DFT results

Cs-Mg-Cd-Pb compound Cs4MgCdPb2 (C2/m) by r2SCAN shifted to the HSE06 gap => refractive index at long wavelengths 3.37, electronic permittivity 11.3, refractive index at 589 nm 3.00, birefringence at long wavelengths 0.777, birefringence at 589 nm 1.340, onset of direct absorption at 1 per μm 0.91 eV
AgAl0.125Ga0.875Se2 (I-42d), random alloy by HSE06 => computed band gap with spin-orbit coupling 1.47 eV, computed gap bowing 0.17 eV
glassy Ta0.57Nb0.29Hf0.14O2.43 by r2SCAN+rVV10 (remark: a learned potential made the glass) => density 6.604 g/cm³, Young's modulus 81.251 GPa, mean coordination of the cations 5.651, mean bond length 1.973 Å, formation energy -3.046 eV/atom
Sc3Rh2Ge3 (Cmcm) by r²SCAN => mean interband ε2 from 800 to 2500 nm 30
potassium sodium thallium bromide KNa2Tl3Br6 (C2/m) by r2SCAN+rVV10 => electron mass (at 2° from c) 0.53 m_e, electron mass (along b) 0.72 m_e, electron mass (at 2° from the normal to the bc plane) 1.8 m_e
plutonium molybdenum boride PuMoB4 (Pbam), (010) slab, outermost layer 2 B, subsurface Pu by r²SCAN => moment within spheres of topmost atoms (Pu) 4.67 μB
Ca-Zn-Bi compound CaZn2Bi2 (P-3m1), (10-11) slab, 10.4 Å thick layer by r²SCAN => computed smallest direct gap 0.708 eV
O4SiSn (I-4) by mBEEF => formation energy -2.3 eV per atom
As2InO8Sc (I-4m2) by r²SCAN => rms displacement along one axis at 0 K (Sc) 0.041 Å, rms displacement along one axis at 0 K (In) 0.033 Å, rms displacement along one axis at 0 K (As) 0.033 Å, rms displacement along one axis at 0 K (O) 0.058 Å
weberite-type La3O7Ta (Cmcm) by HSE06 => electronic permittivity 4.13, refractive index 2.03, birefringence 0.015, reflectance below the gap 0.116, electronic polarisability 20.4 Å³ per formula unit
strontium gadolinium tantalate (C2/m) by r2SCAN shifted to the HSE06 gap => refractive index at long wavelengths 1.97, electronic permittivity 3.87, refractive index at 589 nm 2.00, birefringence at long wavelengths 0.021, birefringence at 589 nm 0.022, Abbe number 39
AgBrHI (Pm) by PBEsol => electron effective mass 0.37 electron masses
film of cubic zirconium nitride (100) on cubic manganese(II) oxide (100) by r2SCAN+rVV10 (remark: this method failed a lab check: work of separation) => work of separation 2.57 J/m²
titanium disulfide (P42/mnm) by SCAN => volume 20 Å³ per atom; vs experiment: TiS2 (C2/m): volume 39.12 Å³/atom (diffraction)
barium copper bromide BaCuBr3 (P21/c) by r2SCAN+rVV10 => volume 29 Å³ per atom
magnesium metastannate (I4/mcm) by HSE06 => computed band gap 3.3 eV; vs experiment: MgSnO3 (phase not stated): optical gap 3.38 eV (film, direct allowed, spray-deposited from 1:1 Mg:Sn solution, annealed at 500 C, Tauc plot)
rubidium niobium sulfide RbNbS5 (P21/c) by r2SCANh => volume 25 Å³ per atom
potassium gallium selenide KGaSe2 (C2/c) by r2SCAN+rVV10 shifted to the HSE06 gap => onset of direct absorption at 1 per μm 3.12 eV, computed onset above band gap 0.16 eV, onset of direct absorption at 10 per μm 3.75 eV, direct absorption at 589 nm 0.00 per μm, efficiency of an ideal solar cell 0.5 μm thick by direct absorption 3.1 %
Sr-Mg-Pd-Zn compound Sr2MgPd2Zn (Ibam) by r²SCAN => absorption of a small sphere in water (400 to 700 nm) 31 μm²/μm³, absorption of a small sphere in water (700 to 1350 nm) 4.4 μm²/μm³
cesium rubidium gold antimonide Cs3RbAu2Sb2 (Pm) by r2SCAN+rVV10 => energy above hull 4 meV/atom, cohesive energy 2.66 eV/atom, density 5.85 g/cm³, formation energy with spin-orbit coupling -0.602 eV/atom
rubidium rhodium selenide RbRhSe2 (R3m) by PBEsol => electron effective mass 0.31 electron masses
scandium zirconium oxide Sc3ZrO6 (P21/m) by r²SCAN => bulk modulus 200 GPa
Mg-Co compound Mg13Co (C2/m) by r²SCAN => formation energy 0.1 eV per atom
sodium manganese indium chloride Na3MnIn3Cl8 (R-3m) by r2SCAN+U+rVV10 => electron effective mass 0.63 electron masses
magnesium zirconium nitride Mg3Zr3N (Fd-3m) by r²SCAN => field gradient Vzz (Zr) -6.75 ×10²¹ V/m², field gradient's asymmetry (Zr) 0.18, quadrupole coupling size (Zr) 28.7 MHz, highest NQR line (Zr) 8.56 MHz, field gradient Vzz (N) 0.02 ×10²¹ V/m²
Pt-In-Ga compound Pt3In2Ga2 (C2/m) by r²SCAN => states at the Fermi level per eV per atom of its element (Pt 5d) 0.20, states at the Fermi level per eV per atom of its element (In 5s) 0.084, states at the Fermi level per eV per atom of its element (In 5p) 0.26, states at the Fermi level per eV per atom of its element (Ga 4s) 0.057, states at the Fermi level per eV per atom of its element (Ga 4p) 0.25
Ba-Zn compound Ba3Zn8 (Immm) by r²SCAN => unscreened plasma energy of free electrons 3.66 eV, least unscreened plasma energy over polarisations 3.14 eV, lowest plasmon 9.85 eV, plasmonic quality −ε1/ε2 at 633 nm 0.94, sunlight absorbed by an opaque piece 32 %, daylight through a 10 nm film 39 %
Ga4TiO8 (C2/m) by r²SCAN => highest polar longitudinal frequency 805 cm-1
barium ruthenium niobium oxide Ba2RuNbO6 (Fm-3m) by r²SCAN => magnetisation 0.088 T, spin polarisation at Fermi level -100 %
barium silver gallium selenide Ba4AgGa5Se12 (P-4) by r2SCAN+rVV10 => nearest neighbours (Ga–Se) 2.38 Å, nearest neighbours (Ag–Se) 2.61 Å, nearest neighbours (Ba–Se) 3.29 Å
Ti2Rh3Zn (P4/mmm) by r²SCAN => computed band gap 0.0 eV
gold tin antimonide Au3SnSb2 (I4/mmm), Ga dopant on a Sn site (Ga_{Sn}), 1 in every 5 substituted by HSE06 (remark: doubtful: it includes the strain energy of another functional's geometry) => substitution energy 0.1 eV